B1 LaP / GGA-PBEsol / density of electronic states g(E) within roughly 0.4 eV on either side of the Fermi level: 0.210 states/eV per atom / G_VRH: 46.45 GPa / Young's modulus (Voigt–Reuss–Hill average): 116.3 GPa / stiffness matrix element C11: 181.5 GPa / stiffness matrix element C12: 26.50 GPa / stiffness matrix element C44: 32.55 GPa
NH4Ga(HPO3)2 (P63) / r²SCAN / volume per atom: 9.7 A^3/atom
KMgI3 (P63/m, no. 176) / r2SCAN+rVV10 / volume per atom: 38.3 A^3/atom
sulvanite Cu3VS4 (P-43m) / r²SCAN / r2SCAN electronic dielectric constant: 7.00
Al3PS3 (Pmm2, no. 25) / HSE06 / volume per atom: 21.6 A^3/atom
MgCoGe (Imma, no. 74) / r²SCAN / E_form: -0.09 eV/atom
Sr2HfPbO6 (P4/mmm, no. 123) / LAK / electron effective mass m*: 0.23 m_e
MgSiO3 (Pbcn) / r²SCAN / ε(0): 6.6; vs experimental value: MgSiO3 (phase not stated): static permittivity = 6 (ceramic, at 1 MHz)
SrMn4O5 (C2/c) / r2SCAN+U / largest local moment: 3.98 Bohr magnetons / spontaneous magnetization: 0.00 T / FM stabilisation energy against the most favourable competing order: -105 meV per magnetic atom
LaSb2O4Cl (P4/mmm, no. 123) / r²SCAN / E_form: -2.12 eV/atom
LiMnWCl6 (P312, no. 149) / r²SCAN / ρ: 3.64 g/cm³ / formation energy with respect to competing phases: 43 meV atom⁻¹ / cohesive energy E_c: 3.69 eV/atom
Na2PtH6 (Fm-3m, no. 225) / HSE06 / theoretical min. direct gap: 5.45 eV
TiBr3 (R-3c) / r2SCAN+rVV10 / E_form: -1.36 eV/atom; vs experimental value: TiBr3 (phase not stated): formation enthalpy = -546.4 kJ/mol (298 K)
Ba4Hf3PoO12 (P4/mbm, no. 127) / r²SCAN / electron effective mass m*: 0.53 m_e
ordered Mo0.5W0.5N (P-6m2, no. 187) / GGA-PBE / density of electronic states g(E) within roughly 0.2 eV on either side of the Fermi level: 0.546 states/eV per atom / average electron speed at the Fermi level: 6.067 10⁵ m/s
ZrGeO4 (I41/a) / r²SCAN / hole self-trapping energy: 0.47 eV / ε_STH − ε_VBM: 1.49 eV
vacancy-ordered double perovskite Cs2TeI6, at 1.5 GPa / HSEsol / theoretical smallest direct gap: 2.112 eV
wurtzite BP (P63mc, no. 186) / LDA / electron effective mass m*: 0.34 m_e; vs experimental value: BP (zincblende, F-43m): electron mass = 0.67 m_e (300 K)
AgO (P42/mmc, no. 131), nitrogen-for-oxygen substitution, 6.25% N / r²SCAN / density of electronic states g(E) within roughly 0.4 eV on either side of the Fermi level: 0.468 states/eV per atom
ordered Cd0.75Hg0.25S (P-43m, no. 215) / PET-OMAD-S (machine-learned potential) / compression modulus: 60 GPa
cubic SrMnO3, start: r²SCAN / spin-polarised G0W0 from r2SCAN (with PBE+U's spin-orbit coupling added) / E_g (r²SCAN+G₀W₀+SOC): 2.14 eV / exchange splitting of the conduction band edge from G0W0 on top of r2SCAN including spin-orbit coupling: 0.00 eV / energy of the lowest unoccupied d level above the conduction band minimum (G0W0 on r2SCAN, with SOC): 0.00 eV
3R-CaSi2 / GGA-PBEsol / volume per atom: 21.9 A^3/atom; vs experimental value: CaSi2 (P-3m1): volume = 22.25 Å³/atom (diffraction)
Si4BiAs5 (P-3m1, no. 164) / r2SCAN+rVV10 / ρ: 4.73 g/cm³ / formation energy with respect to competing phases: 60 meV atom⁻¹ / cohesive energy E_c: 3.75 eV/atom
Li2MgSnS4 (I-4, no. 82) / an optimally tuned hybrid (PBE-based, with a spin-orbit correction) / theoretical difference between the minimum direct gap and the fundamental gap with the optimally tuned hybrid functional: 0.00 eV
OsSbTe (P21/c) / HSE06 / theoretical min. direct gap: 1.80 eV / theoretical band-gap energy (incl. SOC): 1.38 eV
Hf2BF2 (P-3m1, no. 164) / r2SCAN+rVV10 / total magnetic moment per atom: 0.00 Bohr magnetons per atom
TlBiTeSe (C2/m) / GGA-PBEsol / E_form: -0.34 eV/atom
MgIn2Se4 (P21/m, no. 11), start: r²SCAN / G0W0 from r2SCAN / lowest direct QP gap from one-shot GW starting from r2SCAN: 2.24 eV / difference between the direct and fundamental band gaps (G0W0 from r2SCAN): 0.02 eV
Tl2HgSnS4 (I-42m, no. 121) / r2SCAN+rVV10 / E_form: -0.43 eV/atom
SrCd5 (P6/mmm, no. 191) / r²SCAN / total magnetic moment per atom: 0.00 Bohr magnetons per atom
ScBe4Al (F-43m, no. 216) / r²SCAN / total magnetic moment per atom: 0.00 Bohr magnetons per atom
InSb / LDA / theoretical VBM–CBM gap: 0.00 eV; vs experimental value: band gap = 0.17 eV (298 K, direct)